DFT results

Pa-3 CuS2(100)/I4_1/amd Sn(110) stack
functional: r²SCAN+rVV10
work of separation: 0.77 J/m²
shortest nearest-neighbor distance across the interface: 2.65 Å
ΔΦ (film relative to the substrate): 0.74 eV

NaNpO2(CO3) (Pmn2_1, orthorhombic)
functional: r2SCAN meta-GGA
cv at 298 K: 0.397 kJ/(kg K)

bismuth metaphosphate (C222_1, orthorhombic)
functional: r2SCAN meta-GGA
ε_inf: 3.00
ε0 − ε∞: 10.2
n: 1.73
birefringence: 0.034
sub-bandgap reflectance: 0.072
electronic polarisability: 16.6 Å³ per formula unit

NbV3O8 (Cm, monoclinic)
functional: r²SCAN+U
remark: without LO-TO splitting
highest phonon wavenumber at q = 0 (without LO–TO splitting): 899 cm⁻¹

zircon-type ZrSiO4
functional: vdW-DF-cx
computed band gap: 4.6 eV
experimental value: band gap 6.5 eV (body-centred tetragonal, approximate experimental value)

Mo4Mn (I4/m, tetragonal)
functional: r2SCAN meta-GGA
ωp: 3.98 eV
√⟨v_F²⟩: 3.68 ×10⁵ m/s
resistivity–mean free path product (ρλ): 13.0 ×10⁻¹⁶ Ω m²
lowest Drude plasma frequency: 3.62 eV
max. plasma freq.: 4.63 eV
ρ × λ (best axis): 9.52 ×10⁻¹⁶ Ω m²

(1 0 0)-oriented Tutton salt Rb2Ni(SeO4)2·6H2O surface, O-terminated, with O and RbH3 beneath, from the bulk band edges
functional: r²SCAN+U
surface ionization potential (IP): 6.9 eV

In3GaS3Se3 (R3, rhombohedral)
functional: SevenNet-l3i5 (machine-learned potential)
cell volume per atom: 24 Å3/atom

KCu2VBr8 (P-1, triclinic)
functional: r²SCAN+rVV10
Vzz(K): -1.34 ×10²¹ V/m²
K-site field-gradient asymmetry parameter: 0.15
abs(CQ) for K: 1.96 MHz
highest K NQR frequency: 0.983 MHz
Vzz(Cu): -6.96 ×10²¹ V/m²
Cu-site field-gradient asymmetry parameter: 0.44

K2B4O7 (P-1)
functional: r²SCAN shifted to the HSE06 gap
RI (long-wavelength limit): 1.54
ε_inf: 2.38
589 nm refractive index: 1.55
static electronic birefringence: 0.025
birefringence (λ = 589 nm): 0.025
Abbe coefficient: 85

Cs3Pr2TmS6 (C2/m)
functional: r²SCAN+rVV10 shifted to the HSE06 gap
refractive index at 589 nm normal to the ab plane: 2.22
n (E ∥ b, λ = 589 nm): 2.31
n (E ∥ a, λ = 589 nm): 2.32

amorphous HfO2 with a crystalline HfZrC2 overlayer, with 7 interfacial O atoms per nm²
functional: r²SCAN with HSE06 band edges
remark: a learned potential made the glass; doubtful
Schottky barrier height for holes: 4.336 eV

Ca7Ag3N2 (Cmmm, orthorhombic)
functional: r2SCAN meta-GGA
elastic modulus c11: 90.3 GPa
elastic modulus c12: 30.3 GPa
elastic modulus c13: 27.3 GPa
elastic modulus c22: 69.5 GPa
elastic modulus c23: 25.3 GPa
elastic modulus c33: 94.4 GPa

tetradymite-type Bi2TeSe2, Ni_Bi
functional: r²SCAN+rVV10 with HSE06 band edges
remark: further charges may be stable
charge-state transition level (+1/-1) referenced to the VBM: 0.21 eV
charge-state transition level (+1/-1) under the CBM: 0.98 eV
charge-state transition level (-1/-3) referenced to the VBM: 1.13 eV
charge-state transition level (-1/-3) under the CBM: 0.06 eV

Sc4ZnGeC2 (P-6m2, hexagonal)
functional: r2SCAN meta-GGA
Vzz(Zn): -3.92 ×10²¹ V/m²
Zn-site field-gradient asymmetry parameter: 0.00
abs(CQ) for Zn: 11.6 MHz
highest Zn NQR frequency: 3.47 MHz
Vzz(Ge): -25.9 ×10²¹ V/m²
Ge-site field-gradient asymmetry parameter: 0.00

La6PtZn5 (Cmmm)
functional: r2SCAN meta-GGA
DOS at the Fermi level: 0.76 per eV per atom

Cr8Co (I4/mmm, tetragonal)
functional: r2SCAN meta-GGA
largest on-site spin moment (sphere-integrated): 2.45 Bohr magnetons

Li2SrUF8 (I-4, tetragonal)
functional: r²SCAN+U
energy offset ΔE to the next same-spin valence band: 0.16 eV

La5Ir2O12 (C2/m, monoclinic)
functional: r2SCAN meta-GGA
elastic modulus c11: 241 GPa
elastic modulus c12: 100 GPa
elastic modulus c13: 102 GPa
elastic modulus c22: 260 GPa
elastic modulus c23: 92.5 GPa
elastic modulus c33: 190 GPa

Mn2TaTe6 (C2/m, monoclinic)
functional: r²SCAN + SOC
Mn orbital moment for magnetization along [−0.93 0 1]: 0.054 Bohr magnetons
Ta orbital moment for magnetization along [−0.93 0 1]: -0.032 Bohr magnetons
Mn orbital magnetic moment (spin quantization axis along b): 0.052 Bohr magnetons
Ta orbital magnetic moment (spin quantization axis along b): -0.042 Bohr magnetons

SrTm2O4 (Pnma, orthorhombic), temp. 600 K
functional: r2SCAN meta-GGA
κL: 3.1 W m-1 K-1
κ_lat without phonon-isotope scattering: 3.1 W m-1 K-1
lattice thermal conductivity of a polycrystal with 100 nm grains: 2.5 W m-1 K-1
lattice contribution to the thermal diffusivity: 1.1 mm²/s
isochoric heat capacity per unit volume: 2.82 MJ/(m³ K)
heat-capacity-weighted anharmonic linewidth (% of frequency): 4.9

BaCuBi (P6_3/mmc, hexagonal)
functional: r²SCAN+rVV10
cell volume per atom: 30 Å3/atom
experimental value: volume 30.43 Å³/atom (diffraction)

La2Co2P2N (C2/m, monoclinic)
functional: r2SCAN meta-GGA
cell volume per atom: 17 Å3/atom

P63/mmc NiAs(10-10) on Fd-3m Ge(111)
functional: r²SCAN+rVV10 with HSE06 band edges
remark: this method failed a lab check: a barrier's change between two metals on one substrate
Schottky barrier height for electrons: 0.64 eV
Schottky barrier height for holes: 0.03 eV

KSc(C2O4)2·2H2O (P6_222, hexagonal)
functional: r²SCAN+rVV10
convex hull distance ΔE_hull: 62 meV/atom
E_coh per atom: 5.31 eV per atom
crystal density: 1.92 g/cm³

half-Heusler ScNiSb, mobile electrons
functional: r²SCAN + SOC
remark: The undoped crystal's own electrons and holes change the coefficient by 10 μV/K or more up to 10¹⁸ per cm³ at 300 K, up to 10¹⁹ at 600 K and up to 10²⁰ at 900 K, and the second set's often at heavier doping and lower temperature too. Those values, of which some even have their sign reversed, hang on the gap, and on giving electrons and holes the same relaxation time. HSE06 gives these bands a gap of 0.35 eV
600 K Seebeck coefficient when doped to 1e+18 carriers per cubic centimeter: 17 μV K⁻¹
600 K Seebeck coefficient when doped to 1e+19 carriers per cubic centimeter: -228 μV K⁻¹
600 K Seebeck coefficient when doped to 1e+20 carriers per cubic centimeter: -295 μV K⁻¹
600 K Seebeck coefficient when doped to 1e+21 carriers per cubic centimeter: -120 μV K⁻¹

Sr2CoSbO6 (C2/m)
functional: HSE06 hybrid DFT
computed band gap: 2.8 eV

YSbI6 (C2)
functional: r²SCAN+rVV10
convex hull distance ΔE_hull: 3 meV/atom
E_coh per atom: 2.97 eV per atom
crystal density: 4.79 g/cm³
formation energy per atom including spin-orbit coupling: -0.974 eV per atom

Ac2SeS2 (P-3m1, trigonal)
functional: HSE06 hybrid DFT
computed band gap: 3.2 eV

1T-SnSe2 (P-3m1), Sb on Sn's site
functional: r²SCAN+rVV10 with HSE06 band edges
charge-state transition level (+1/0) referenced to the VBM: 0.76 eV
charge-state transition level (+1/0) under the CBM: 0.54 eV
charge-state transition level (0/-1) referenced to the VBM: 1.04 eV
charge-state transition level (0/-1) under the CBM: 0.26 eV

In2Sn3S7 (P2_1/m, monoclinic), recoil-free γ-ray resonance absorption by tin-119
functional: r2SCAN meta-GGA
average isomer shift relative to CaSnO3 or SnO2: 2.90 mm/s

Pd4Ge (P-1)
functional: r2SCAN meta-GGA
rigidity modulus: 36.1 GPa
Young's modulus (Y): 101 GPa
lateral contraction ratio ν: 0.40
crystal density: 11.1 g/cm³
bulk modulus: 163 GPa
elastic anisotropy (universal index): 1.6